Calculations on p-type conduction in ZnCaSrAsP in Cmc21 with r2SCAN + SOC (remark: The undoped crystal's own electrons and holes change the coefficient by 10 μV/K or more up to 10¹⁸ per cm³ at 900 K, and the second set's often at heavier doping and lower temperature too. Those values hang on the gap, and on giving electrons and holes the same relaxation time. r2SCAN usually makes a gap too narrow. HSE06 gives these bands a gap of 1.39 eV) yield a (PF/τ)_max (600 K, abs(S) ≥ 100 μV/K) of 17 ×10¹⁰ W/(m K² s).
Calculations on the ordered CdS0.75Te0.25(010) surface in Cm (film thickness 10.6 Å) with Stillinger-Weber (force field) yield a surface energy of 0.77 J/m^2.
Calculations on SnHgCs2Te4 in C2/c with r2SCAN+rVV10 yield a calculated band gap of 0.86 eV.
With r²SCAN, we obtain for SnRu2Mg in P4/mmm a C_abs/V of a small sphere in water (400–700 nm) of 17 μm²/μm³ and a C_abs/V of a small sphere in water (700–1350 nm) of 11 μm²/μm³.
Calculations on O vacancy in LiTa3O8 in C2/c (site 8f at 0.15 0.05 0.06, in the growth that favours it most) with r2SCAN with HSE06 band edges (remark: further charges may be stable) yield a formation energy with the Fermi level at midgap of -0.89 eV.
Calculations on Cu2AsSe3 in Fdd2 with r²SCAN yield a Cu 3d PDOS per atom integrated over occupied states of 9.7, a band center ε_3d − EF of occupied Cu states of -2.35 eV, an As 4s PDOS per atom integrated over occupied states of 1.8, a band center ε_4s − EF of occupied As states of -10.93 eV, an As 4p PDOS per atom integrated over occupied states of 2.8 and a Se 4p PDOS per atom integrated over occupied states of 4.6.
With r²SCAN, we obtain for Ca2SF2 in P-3m1 (300 K) a phonon thermal conductivity of 6.6 W/mK, a phonon thermal conductivity of the isotopically pure crystal of 6.7 W/mK, a phonon thermal conductivity κph in grains of size 100 nm of 5.2 W/mK, a lattice contribution to the thermal diffusivity of 3.1 mm²/s, an isochoric heat capacity per unit volume of 2.16 MJ/(m³ K) and a heat-capacity-weighted anharmonic linewidth (% of frequency) of 2.2.
With BLYP, we obtain for CaPtO3 in Cmcm a lattice parameter a of 3.219 angstrom, a unit cell dimension b of 10.133 angstrom and a lattice parameter c of 7.500 angstrom. When it is measured, a = 3.126, b = 9.92, c = 7.351 Å (on the paper's own axes).
Calculations on p-type conduction in ZnAs2F12 in P-1 with r2SCAN + SOC (remark: The holes are so heavy that they may hop rather than move in bands, which the calculation assumes) yield a S at carrier concentration 1e+18 cm⁻³ and T = 900 K of 894 uV/K, a S at carrier concentration 1e+19 cm⁻³ and T = 900 K of 696 uV/K, a S at carrier concentration 1e+20 cm⁻³ and T = 900 K of 497 uV/K and a S at carrier concentration 1e+21 cm⁻³ and T = 900 K of 299 uV/K.
With r²SCAN, we obtain for the InCuTe2(100) surface in Pmn21 (film thickness 11.0 Å) a calculated minimum direct energy gap of 0.768 eV. Measurements on bulk InCuTe2 (I-42d) find a band gap of 0.96 eV.
With HSE06, we obtain for CuMgInTe3 in I-42d a calculated band gap of 1.46 eV.
With PBE0, we obtain for Y on Al's site next to a vacancy of Al in α-Al2O3 in R-3c (remark: Y_Al–v_Al can rearrange into a lower defect) a metastable (-1/-2) thermodynamic transition level above the valence band edge of 2.38 eV and a metastable (-2/-3) thermodynamic transition level above the valence band edge of 2.33 eV.